Simulation summary

Formula & Symmetry & Case & Theory & Remark & Computed optical gap [eV] & experiment \\
\hline
columbite calcium metaniobate & - & r2SCAN-optimized structure & r²SCAN with independent particles and G0W0's gap, where absorption reaches 1 per μm & by direct transitions alone, 0.12 eV above the indirect gap & 5.91 & - \\
Ag8SnSe6 & Pmn2_1, orthorhombic & r2SCAN-optimized structure & r²SCAN with independent particles and HSE06's gap, where absorption reaches 1 per μm & it relaxed far from the starting structure & 0.96 & band gap 0.82 eV \\
TiOBr (titanium(III) oxybromide) & Pmmn, orthorhombic & using the Hubbard-U-corrected r2SCAN-rVV10 structure & r²SCAN+U+rVV10 with independent particles and HSE06's gap, where absorption reaches 1 per μm & by direct transitions alone, 0.79 eV above the indirect gap & 2.99 & band gap 2.0 eV (single crystal, transmittance edge) \\
InI & Cmcm & on the r2SCAN+rVV10 structure & r²SCAN+rVV10 with independent particles and HSE06's gap, where absorption reaches 1 per μm & by direct transitions alone, 0.25 eV above the indirect gap & 1.66 & - \\